Formula, Space group, Case, Functional, Cell volume per atom [A^3/atom], experiment
Al1 As2 In2 P1, P3m1, under 1.5 GPa pressure, HSE06 hybrid DFT, 25, -
NaYbS2, R-3m, -, r2SCAN meta-GGA, 22, volume = 22.07 Å³/atom (diffraction)